DFT results

crystal	symmetry	system	functional	result	experiment
C14 CaMg₂	-	-	AM05	lattice constant a 6.211 Å; lattice constant c 9.978 Å	a = 6.22, c = 10.1 Å (MgZn2 type (C14))
orthorhombic Cu₂CdGeS₂Te₂	Fmm2, No. 42	under uniaxial strain of -0.75% in the [001] direction	HSE06	lattice constant a 8.252 Å; lattice constant b 8.389 Å; lattice constant c 11.21 Å; density 5.406 g/cm³; mean distance to the nearest neighbour 2.415 Å; shortest distance from Cd to its first shell of neighbours 2.643 Å	-
orthorhombic KInS₂	Pna2₁, No. 33	biaxially strained by +2% in the (100) plane	r²SCAN	lattice constant a 6.433 Å; lattice constant b 10.91 Å; lattice constant c 6.669 Å; density 3.094 g/cm³; mean distance to the nearest neighbour 2.657 Å; shortest distance from S to its first shell of neighbours 2.473 Å	-
rhombohedral KVS₂O₈	R-3, No. 148	N_O (4-fold site), 1 in every 32 substituted	r²SCAN	lattice constant a 4.778 Å; lattice constant c 24.33 Å; mean distance from the doped site to its nearest neighbour 1.450 Å; change in volume per atom 1.614 %	-
monoclinic Bi₅S₇	C2/m, No. 12	-	r²SCAN	lattice constant a 13.24 Å; lattice constant b 4.146 Å; lattice constant c 12.02 Å	-
CaZrSiGeO7	P1	-2.4% biaxial strain in the (001) plane	HSE06	lattice constant a 4.672 Å; lattice constant b 5.460 Å; lattice constant c 5.685 Å; density 4.117 g/cm³; mean distance to the nearest neighbour 1.756 Å; shortest distance from Ca to its first shell of neighbours 2.258 Å	-
orthorhombic Cs₂HgSe₂	Pbam, No. 55	-	r2SCAN0	lattice constant a 8.299 Å; lattice constant b 10.474 Å; lattice constant c 4.781 Å	a = 8.185, b = 10.33, c = 4.711 Å (100 K, diffraction, on the paper's own axes)
MnGeAs2	I-42d	-	GGA-PBE	lattice constant a 5.824 Å; lattice constant c 11.149 Å	-
trigonal LaPt₂PdSi₂	P-3m1, No. 164	-	r²SCAN	lattice constant a 4.213 Å; lattice constant c 7.055 Å; density 10.59 g/cm³; mean distance to the nearest neighbour 2.618 Å	-
orthorhombic BaPdNiO₄	Imma, No. 74	Sr_Ba, 1 in every 4 substituted	r²SCAN	lattice constant a 6.225 Å; lattice constant b 6.219 Å; lattice constant c 9.798 Å; mean distance from the doped site to its 4 nearest neighbours 2.326 Å; change in volume per atom -1.455 %	-
Pt2B	P63/mmc	Hf substituting for Pt, 6.25% Hf	r²SCAN	lattice constant a 2.986 Å; lattice constant c 10.21 Å; mean distance from the doped site to its 3 nearest neighbours 2.618 Å; change in volume per atom 2.758 %	-
Gd(NO3)(OH)2	P21	-	r2SCAN+D3	lattice constant a 6.268 Å; lattice constant b 3.715 Å; lattice constant c 7.677 Å; cell angle β 96.87 degrees	-
fluorite CeO₂	-	-	optB88-vdW	lattice constant a 5.464 Å	a = 5.42 Å (cerianite (fluorite type), approximate value)
orthorhombic Hf₃NbCN₃	Amm2, No. 38	-	r²SCAN	lattice constant a 3.199 Å; lattice constant b 6.410 Å; lattice constant c 9.060 Å; density 12.20 g/cm³; mean distance to the nearest neighbour 2.232 Å; shortest distance from C to its first shell of neighbours 2.198 Å	-
orthorhombic HfNb₂B₄	Immm, No. 71	Ga_B (9-fold site), 1 in every 20 substituted	r²SCAN	lattice constant a 3.200 Å; lattice constant b 3.383 Å; lattice constant c 14.28 Å; mean distance from the doped site to its 2 nearest neighbours 2.068 Å; change in volume per atom 2.715 %	-
orthorhombic Pb₃(B₃O₇)(NO₃)	Pnma, No. 62	-	GGA-PBE	lattice constant a 10.696 Å; lattice constant b 8.221 Å; lattice constant c 11.294 Å	a = 10.348, b = 7.891, c = 11.212 Å (293 K, diffraction, on the paper's own axes)
monoclinic AgCNS	-	-	r²SCAN	lattice constant a 8.669 Å; lattice constant b 8.094 Å; lattice constant c 8.146 Å; density 3.866 g/cm³; mean distance to the nearest neighbour 1.525 Å; β of the conventional cell 94.03 °	a = 8.792, b = 7.998, c = 8.207 Å (293 K, X-ray diffraction, on the paper's own axes), density = 3.746 g/cm³
cubic CoZnSb	F-43m, No. 216	Sn_Sb, 1 in every 8 substituted	r²SCAN	lattice constant a 5.848 Å; mean distance from the doped site to its 4 nearest neighbours 2.577 Å; change in volume per atom 0.133 %	-
rhombohedral CsCrTe₂	R3m, No. 160	at 2 GPa	GGA-PBEsol	lattice constant a 4.055 Å; lattice constant c 24.94 Å; density 6.174 g/cm³; mean distance to the nearest neighbour 2.941 Å; shortest distance from Te to its first shell of neighbours 2.717 Å; longest distance from Te to its first shell of neighbours 2.726 Å	-
trigonal CaI₂	P-3m1, No. 164	-	rVV10	lattice constant a 4.487 Å; lattice constant c 6.920 Å	a = 4.48 Å (CdI2 type)
orthorhombic TlOBr	Pmmn, No. 59	-	r2SCAN+D3(BJ)	lattice constant a 3.787 Å; lattice constant b 4.178 Å; lattice constant c 8.748 Å; density 7.205 g/cm³; mean distance to the nearest neighbour 2.393 Å	-
orthorhombic SnO	Pmn2₁, No. 31	biaxially strained by -1.5% in the (100) plane	r2SCAN+D3(BJ)	lattice constant a 3.315 Å; density 5.989 g/cm³; mean distance to the nearest neighbour 2.120 Å; shortest distance from O to its first shell of neighbours 2.120 Å; longest distance from O to its first shell of neighbours 2.133 Å	unstrained SnO (tP4, P4/nmm): density = 6.45 g/cm³
cubic ZrO2	Fm-3m	-	optB88-vdW	lattice constant a 5.109 Å	a = 5.11 Å (cubic)
triclinic Ag₂Zn₂In₂TeSe₅	P1, No. 1	-	r²SCAN	lattice constant a 7.329 Å; lattice constant b 7.356 Å; lattice constant c 7.405 Å; density 5.600 g/cm³; mean distance to the nearest neighbour 2.516 Å	-